CuAlS2 in P-4m2, (112) surface, ending in CuAlS2 over CuAlS2 by r2SCAN meta-GGA → surface energy 0.63 J/m²
Pb3SnS4 in R-3m, #166 by DFT (PBEsol) → lowest optical phonon at the zone centre (negative if imaginary) 39.87 cm⁻¹
alpha-PbO2-type germanium dioxide in Pbcn, #60 by r2SCAN meta-GGA → volume 9.2 Å³ per atom; vs expt.: GeO2 (P42/mnm): volume = 9.23 Å³/atom (diffraction)
LiTa3O8 in C2/c, #15 by HSE06 hybrid DFT → computed least direct gap 5.11 eV, density 8.16 g/cm³, energy above competing phases -5 meV/atom
Ca6Pd3Pt in P2_1/m, #11 by r2SCAN meta-GGA → volume 26.6 Å³ per atom
ZrRhP in Pnma, electrons by r2SCAN + spin-orbit coupling (remark: The undoped crystal's own electrons and holes change the coefficient by 10 μV/K or more up to 10²⁰ per cm³ at 300 K, up to 10²⁰ at 600 K and up to 10²¹ at 900 K, and the second set's often at heavier doping and lower temperature too. Those values, of which some even have their sign reversed, hang on the overlap, and on giving electrons and holes the same relaxation time. r2SCAN can close a real gap. HSE06 gives these bands no gap) → Seebeck coefficient at 300 K (doping 1e+18 per cm³) 22 μV/K, Seebeck coefficient at 300 K (doping 1e+19 per cm³) 19 μV/K, Seebeck coefficient at 300 K (doping 1e+20 per cm³) -15 μV/K, Seebeck coefficient at 300 K (doping 1e+21 per cm³) -22 μV/K
Pt2Ni3Si4 in P3m1, #156 by HSE06 hybrid DFT (remark: doubtful: it relaxed to a cell whose proportions differ from the given one's by over 8%) → formation energy -0.40 eV per atom
CuCdGaS3 in Cm, #8, In_Cd defect, in the growth that favours it most by r2SCAN with HSE06 band edges → formation energy with Fermi level in mid gap 0.12 eV